When As2Te3O11 (P-1) (at 300 K) is calculated with r2SCAN+rVV10, the lattice thermal conductivity is 3.3 W/(m K), the isotopically pure lattice thermal conductivity is 3.3 W/(m K), the lattice thermal conductivity in 100 nm grains is 2.5 W/(m K), the lattice thermal diffusivity is 1.5 mm²/s, the isochoric heat capacity is 2.13 MJ/(m³ K) and the heat capacity weighted anharmonic linewidth percent of frequency is 2.4. We ran PBEsol on SnAu (Pm-3m, No. 221) and found that its volume is 21.1 Å³/atom. As measured, SnAu (P63/mmc) has a volume of 22.35 Å³/atom (diffraction).